SrGeO3 (R-3) by HSE06 => theoretical VBM–CBM gap 5.29 eV; vs observed: SrGeO3 (cubic perovskite, Pm-3m): band gap = 2.7 eV
vacancy-ordered double perovskite cesium hexachloroplatinate by evGW0@r2SCAN => theoretical VBM–CBM gap 5.04 eV; vs observed: optical gap = 2.16 eV (powder)
LiAlS2 (Pna21) by HSE06 => theoretical VBM–CBM gap 5.34 eV
KMgP (No. 129) by r2SCAN+rVV10 => theoretical VBM–CBM gap 2.32 eV